[MS2] Ca7Nb2O12 (R32): atomic volume = 13.5 A^3/atom
[r²SCAN+U] Cu2RuO5 (C2/m): atomic volume = 13.3 A^3/atom
[PET-MAD-S 1.6+D3(BJ) (machine-learned potential)] Zr2TiS3Se3 (R3), -0.5% uniaxial strain along [11-20]: atomic volume = 22.7 A^3/atom
[DFT-r2SCAN] Ca3ZnSi2 (Pnma): atomic volume = 24.9 A^3/atom
[r²SCAN+rVV10] CH4N3Rb (Pnma): atomic volume = 9.9 A^3/atom; vs observed: volume 10.13 Å³/atom (10 K, diffraction)
[DFT-r2SCAN] NaBiSiS4 (P21/c): atomic volume = 24.4 A^3/atom
[HSE06+D3] rock-salt YSb (Fm-3m): atomic volume = 28.1 A^3/atom; vs observed: volume 29.28 Å³/atom (diffraction)
[DFT-r2SCAN] CeIr4B4 (P42/n): atomic volume = 13.0 A^3/atom
[DFT-r2SCAN] RhPdPt2 (R-3m): atomic volume = 14.9 A^3/atom
[DFT-PBEsol] Ag2GaBSSe3 (P1): atomic volume = 20.4 A^3/atom
[r²SCAN+SOC] CaMgPb (P4/nmm), at 2 GPa: atomic volume = 26.8 A^3/atom
[PET-OMAD-S+D3(BJ) (machine-learned potential)] C2H7N3O2 (P-1), at 3 GPa: atomic volume = 6.8 A^3/atom; vs observed: C2H7N3O2 (P-1) at ambient pressure: volume 7.98 Å³/atom (293 K, diffraction)
[r²SCAN+rVV10] Na2HfGeO5 (P212121): atomic volume = 12.9 A^3/atom
[AM05] Cs2InSb (P21/m), +1% uniaxial strain along [010]: atomic volume = 48.5 A^3/atom
[r²SCAN+rVV10] Cs3Hf12N16 (P-6): atomic volume = 14.7 A^3/atom
[EAM (force field)] C15 TaCo2 (Fd-3m): atomic volume = 13.0 A^3/atom; vs observed: volume 12.59 Å³/atom (diffraction)